First-principles data

With HSE03, we obtain for rhombohedral AlBN2 (#160) (under biaxial strain of +3% in the (0001) plane) a computed minimum direct band gap of 4.947 eV. With DFT (r2SCAN), we obtain for trigonal Ta2VTiC2 (#156) a volume of 12.9 A^3/atom. With r²SCAN+U, we obtain for orthorhombic BaMn2O3 (#71) a net magnetic moment μ of 0.00 μB/atom. Calculations on tetragonal TiTaRu2 (#123) with MACE-MPA-0 (machine-learned potential) yield a frequency of the lowest Γ-point optical mode (negative values denote imaginary frequencies) of 99.41 cm⁻¹. Experimentally, unstrained LaH2 (Fm-3m) has a volume of 15.09 Å³/atom (diffraction). With DFT (r2SCAN), we obtain for fluorite-type LaH2 (Fm-3m) (-1% biaxial strain in the (001) plane) a volume of 15.0 A^3/atom. In the lab, Sb2S3 (stibnite, Pnma) shows a band gap of 1.72 eV. Calculations on monoclinic Sb2S3 (#11) with hybrid DFT (HSE06) yield a computed E_g of 1.78 eV. Calculations on orthorhombic ZrCoC2 (#38) with DFT (r2SCAN) yield a volume of 10.6 A^3/atom. Calculations on CuAu-I GaAlAs2 (-3.6% axial strain in the [001] direction) with GFN1-xTB (tight binding) yield a total energy per atom referenced to zero strain of 4.449 meV per atom and an axial stress under uniaxial loading (tensile positive) of -1.629 GPa. With DFT-PBE, we obtain for tetragonal NbTaMo (#107) a computed E_g of 0.00 eV. With r²SCAN+U, we obtain for Li11Co6O16(O2) (P1) a volume of 8.2 A^3/atom. With DFT-PBE, we obtain for rhombohedral MnRhIrSi (#166) a density ρ of 11.62 g/cc, an energy relative to competing phases of 121 meV per atom, an energy of cohesion of 5.84 eV atom⁻¹ and a DOS at E_F of 0.69 per eV per atom. Calculations on Ti2TaC2 (C2/m) with r²SCAN, from the elastic constants yield a polycrystalline longitudinal sound velocity of 6.96 km s⁻¹, a v_t (polycrystal) of 4.09 km s⁻¹ and an elastic Debye temperature of 582 K.